compound & space group & system & theory & result & lab value \\
\hline
Ag$_2$Ba$_2$Te$_2$S & #166 & - & DFT-PBE & crystal density 5.73 g/cm³; E$_{compound}$ − E$_{competing}$ phases 26 meV/atom; crystal binding energy relative to isolated atoms 3.54 eV atom⁻¹ & - \\
NiIr$_3$ & #123 & - & DFT (LDA) & calculated electronic band gap 0.00 eV & - \\
HgZnS$_2$ & #160 & - & DFT-PBEsol & isotropic shear modulus μ (Hill approximation) 22.35 GPa; Hill Young's modulus E$_H$ 60.31 GPa; elastic stiffness constant C$_{11}$ 96.61 GPa; elastic stiffness constant C$_{12}$ 47.22 GPa; elastic stiffness constant C$_{13}$ 48.42 GPa & - \\
Be$_2$SiO$_4$ & #148 & - & DFT-HSE06 & magnetization M 0.00 μB per atom & - \\
YScTa$_2$O$_8$ & #3 & +0.5% (001) biaxial strain & DFT (LDA) & hole effective mass (harmonic mean over directions) 2.117 m0; energy relative to the unstrained structure 0.422 meV/atom; direction-averaged in-plane stress σ$_{ip}$ (positive for tension) 1.188 GPa & - \\
CsVF$_4$ & #123 & - & r2SCAN+U & maximum altermagnetic spin splitting 0.01 eV; average altermagnetic spin splitting 0.003 eV; energy of the lowest non-altermagnetic order relative to the lowest altermagnetic order 0.0 meV per magnetic atom & - \\
B$_3$Sb$_2$As & #44 & -1.5% (001) biaxial strain & DFT (LDA) & hole effective mass (harmonic mean over directions) 0.228 m0; energy relative to the unstrained structure 5.910 meV/atom; direction-averaged in-plane stress σ$_{ip}$ (positive for tension) -4.043 GPa & - \\
CsCl-type PdCu & - & - & DFT-r2SCAN & incompressibility 173 GPa & - \\
AgCuAl2 & P2/m & - & DFT-PBEsol & incompressibility 112 GPa & - \\
nitrogen-doped ZnTe with a dopant concentration of 10^20.2 cm⁻³, annealed at 500 °C after growth at 1000 °C, an anion share of 0.3 and a hydrogen partial pressure of 10^−1 bar & - & - & VASP (PBEsol with hybrid band edges) & log10 concentration at the solubility limit (at./cm³) 17.49; supersaturation (μ − μ$_{sat}$) 0.700 eV & - \\
MoO$_2$(OH)$_2$ & #42 & - & DFT-r2SCAN & crystal density 3.54 g/cm³; E$_{compound}$ − E$_{competing}$ phases 50 meV/atom; crystal binding energy relative to isolated atoms 4.68 eV atom⁻¹ & MoO2(OH)2 (phase not stated): density 3.112 g/cm³ \\
KNaMgGeO$_4$ & #7 & - & DFT-r2SCAN & calculated electronic band gap 4.11 eV & - \\
Fe$_2$O(AsO$_4$) & #58 & - & a test of r2SCAN+U's magnetic order (no splitting calculated) & mean altermagnetic spin-splitting energy calculated with the HSE06 hybrid functional 0.000 eV & - \\
delta-LiAlO$_2$ & - & - & MACE-MPA-0 (machine-learned potential) & volume per atom 8.1 Å3/atom & LiAlO2 (P41212): volume 10.52 Å³/atom (diffraction) \\
chalcopyrite BeCN$_2$ & - & - & DFT-HSE06 & calculated smallest direct gap 5.18 eV & - \\
AgCu$_2$SbTe$_4$ & #121 & - & DFT-r2SCAN & formation energy from the elements -0.08 eV atom⁻¹ & - \\
Ce$_2$TeI$_2$ & - & 2D slab, parallel bilayer, I-on-Te stacking & PBE+D3(BJ) & average DOS within approximately ±0.2 eV of the Fermi level 2.595 states/eV per atom; spin polarisation of the electronic states near the Fermi level 80.91 %; largest local magnetic moment (spin contribution) 1.036 μ_B; interlayer binding energy of the bilayer 0.268 J/m² & - \\
TaReMoP$_3$ & #174 & - & PET-OMAD-S (machine-learned potential) & incompressibility 223 GPa & - \\
LaCdSi & #187 & - & DFT-r2SCAN & volume per atom 25.2 Å3/atom & - \\
Li3Cu4NiO8 & C2/m & - & DFT-r2SCAN & crystal density 5.31 g/cm³; E$_{compound}$ − E$_{competing}$ phases 54 meV/atom; crystal binding energy relative to isolated atoms 4.16 eV atom⁻¹; electronic DOS g(E$_F$) 0.13 per eV per atom & - \\
Zr$_2$SiSb$_3$ & #115 & - & r2SCAN+rVV10 & magnetization M 0.00 μB per atom & - \\
NaTlS$_2$ & #140 & - & DFT-r2SCAN & crystal density 5.20 g/cm³; E$_{compound}$ − E$_{competing}$ phases 44 meV/atom; crystal binding energy relative to isolated atoms 2.92 eV atom⁻¹ & - \\
AgAu3S2 & R-3m & - & HSE06, on the structure from r2SCAN+rVV10, of the electrons alone, at long wavelengths & HSE06-calculated refractive-index anisotropy Δn 0.311; HSE06 refractive index 2.674 & - \\
RbBr$_3$ & #166 & - & DFT-r2SCAN & volume per atom 35.2 Å3/atom & - \\
HgCdGeSe$_4$ & #82 & - & DFT-HSE06 & calculated electronic band gap 1.49 eV & - \\
K$_3$YCl$_6$ & #225 & - & DFT-HSE06 & calculated smallest direct gap 5.95 eV & - \\
LuYCl$_3$ & #12 & - & r2SCAN+rVV10 & magnetization M 0.00 μB per atom & - \\
RhMo(OH)$_6$ & #146 & - & r2SCAN+U+rVV10 & largest site-resolved magnetic moment 1.77 μ_B; saturation magnetic polarisation J$_s$ 0.00 T; FM stabilisation energy against the most favourable competing order -4.3 meV per magnetic atom & - \\
SrNiMnO4 & P21/m & - & DFT-r2SCAN & crystal density 5.14 g/cm³; E$_{compound}$ − E$_{competing}$ phases 53 meV/atom; crystal binding energy relative to isolated atoms 5.17 eV atom⁻¹ & - \\
CsMgBr3 & No. 221 & - & DFT-r2SCAN & magnetization M 0.00 μB per atom & - \\
CoMnF$_4$ & #65 & - & DFT-HSE06 & largest site-resolved magnetic moment 4.29 μ_B; saturation magnetic polarisation J$_s$ 0.00 T; FM stabilisation energy against the most favourable competing order -11 meV per magnetic atom & - \\
ZrTiGe$_2$Si$_2$ & #5 & +1% (001) biaxial strain & PET-OMat-S (machine-learned potential) & energy relative to the unstrained structure 2.309 meV/atom; direction-averaged in-plane stress σ$_{ip}$ (positive for tension) 2.215 GPa & - \\